Simulation summary

Ba2EuI6 [P-62m]; r2SCAN+rVV10; quadrupole coupling size (Eu) 141 MHz; highest NQR line (Eu) 42.3 MHz
AlC3NH8Cl2 [P-1]; r2SCAN+rVV10; mean Bader basin volume (N) 12.7 Å³; mean Bader basin volume (H) 6.7 Å³; mean Bader basin volume (Al) 4.4 Å³; mean Bader basin volume (C) 8.9 Å³; mean Bader basin volume (Cl) 34.3 Å³
SnH6C2P2O6 [P63]; optB86b-vdW; barrier to sliding 0.50 meV/Å²; barrier to sliding, at the harder gap if there are two 0.50 meV/Å²
TaIrAl [I4mm]; hybrid DFT (HSE06); lowest optical phonon at the zone centre (negative if imaginary) 136.0 cm⁻¹
Ba4YCo3O12 [Cm]; r2SCAN+U; energy above hull 19 meV/atom; density 6.17 g/cm³
Ag(AsF6)F [Pnma], (001) surface, ending in 2 F (out of AsF2) over F, As (out of AsF2) and F; DFT (r2SCAN); outer atoms move out from slab middle (F) -0.21 Å
Pu2Al3Si4 [Cmce]; DFT (r2SCAN); density 6.98 g/cm³; energy above competing phases 37 meV/atom; cohesive energy 4.37 eV/atom; states at Fermi level 0.50 per eV per atom
GdB2O4F [P21/c], (102) surface; DFT (r2SCAN); surface energy 0.7 J/m²
LiCaN [P42/mmc]; GW (G0W0 from r2SCAN); theoretical band gap 2.1 eV
Zr2Se3S [Pmn21], at 300 K; r2SCAN+rVV10; lattice thermal conductivity within one 100 nm grain (a) 5.7 W/(m K); lattice thermal conductivity within one 100 nm grain (b) 4.9 W/(m K); lattice thermal conductivity within one 100 nm grain (c) 0.86 W/(m K)
D022 TaPd3 [I4/mmm], (001)-plane biaxial strain: +3%, cell clamped out of plane; TM; density of states within about 0.2 eV of the Fermi level 0.391 states/eV per atom; mean Fermi velocity 4.983 10⁵ m/s; energy relative to the unstrained cell 40.65 meV/atom; mean in-plane stress, positive in tension 13.45 GPa
FeAlTeO6 [P-31c]; r2SCAN+U; rms displacement at 298 K (O, c) 0.068 Å; rms displacement at 298 K (O, perpendicular to c) 0.064 Å
non-crystalline Co0.59Fe0.3P0.11; DFT (r2SCAN) (remark: a learned potential made the glass; some cells are partly ordered); density 8.08 g/cm³
Tl5I3Br2 [C2/m]; r2SCAN+rVV10 shifted to the HSE06 gap; refractive index at 589 nm (at 14° from c) 2.50; refractive index at 589 nm (along b) 2.52; refractive index at 589 nm (at 15° from a) 2.52
Cs2Zn3SiP4 [C222]; hybrid DFT (HSE06); theoretical band gap 1.3 eV
CoGa4 [Im-3m], (100) surface, ending in half a plane of Co over 4 Ga; DFT (r2SCAN); moment within spheres of topmost atoms (Co) 1.12 μB
Al7As3Sb4 [R3], using the Ga7As3Sb4 cell parameters; DFT (PBEsol); theoretical smallest direct gap 1.620 eV
DyFe4Al8 [I4/mmm]; DFT (r2SCAN); states at the Fermi level 0.47 per eV per atom
Ti3NbCo4 [R-3m]; PET-OMat-S (machine-learned potential) (remark: without LO-TO splitting); highest zone-center phonon frequency 290 cm⁻¹
Pr2Cd3Sb4 [Pm], no spin; r2SCAN+rVV10; volume 31 Å³ per atom
Y2BC2 [I4/mmm]; DFT (r2SCAN); formation energy -0.6 eV per atom
Li5MnBr8 [Cmmm]; r2SCAN+U shifted to the HSE06 gap; theoretical onset above band gap 0.44 eV; onset of direct absorption at 10 per μm 1.82 eV; direct absorption at 589 nm 13 per μm; efficiency of an ideal solar cell 0.5 μm thick by direct absorption 23.4 %
Ba2SrAl2P4 [C2/m]; hybrid DFT (HSE06); theoretical least direct gap 1.06 eV; theoretical band gap with spin-orbit coupling 0.95 eV
rock-salt YS [Fm-3m]; DFT-LDA; volume 20 Å³ per atom [experimental value: volume 20.65 Å³/atom (diffraction)]